- MgCdTe₂ (I-42d, no. 122): PBEsol lowest q = 0 optical phonon frequency ν_opt (minus sign if imaginary) 38.99 cm-1, mean clamped-ion dielectric constant 6.885, orientation-averaged linear thermal expansion coefficient αL(300 K) 3.282 ppm/K, Grüneisen coefficient at a temperature of 300 K 0.324, heat capacity at 300 K under constant pressure 95.76 J/(mol K), absolute entropy at 298.15 K 173.68 J/(mol K)
- Ca₂Nb₂O₇ (C2/m, no. 12): PET-OMAD-S (machine-learned potential) lowest q = 0 optical phonon frequency ν_opt (minus sign if imaginary) 82.43 cm-1, orientation-averaged linear thermal expansion coefficient αL(300 K) 6.348 ppm/K, Grüneisen coefficient at a temperature of 300 K 0.816, heat capacity at 300 K under constant pressure 213.4 J/(mol K), absolute entropy at 298.15 K 229.2 J/(mol K) [expt.: Ca2Nb2O7 (P21): standard entropy = 212.4 J/(mol K) (298.15 K, relaxation calorimetry); Ca2Nb2O7 (phase not stated): heat capacity = 218.1 J/(mol K) (298.15 K)]
- InAs (P4₂/mnm, no. 136): PET-OMAD-S (machine-learned potential) lowest q = 0 optical phonon frequency ν_opt (minus sign if imaginary) 15.97 cm-1, orientation-averaged linear thermal expansion coefficient αL(300 K) 4.474 ppm/K, Grüneisen coefficient at a temperature of 300 K 0.492, heat capacity at 300 K under constant pressure 47.78 J/(mol K), absolute entropy at 298.15 K 80.20 J/(mol K) [expt.: InAs (F-43m): linear thermal expansion coefficient = 5.3 10⁻⁶/K (298 K), Grüneisen parameter = 0.54 (298 K), heat capacity = 47.8 J/(mol K) (300 K), standard entropy = 74.5 J/(mol K) (298 K)]
- cotunnite (PbCl2) (Pnma), at 8 GPa: PBEsol lowest q = 0 optical phonon frequency ν_opt (minus sign if imaginary) 36.03 cm-1, orientation-averaged linear thermal expansion coefficient αL(300 K) 13.74 ppm/K, Grüneisen coefficient at a temperature of 300 K 1.661, heat capacity at 300 K under constant pressure 72.75 J/(mol K), absolute entropy at 298.15 K 115.59 J/(mol K) [expt.: PbCl2 (C23, Pnma) at ambient pressure: standard entropy = 136.4 J/(mol K) (298 K); PbCl2 (Pnma) at ambient pressure: linear thermal expansion coefficient = 31 10⁻⁶/K (293 to 393 K), heat capacity = 77.1 J/(mol K) (298 K)]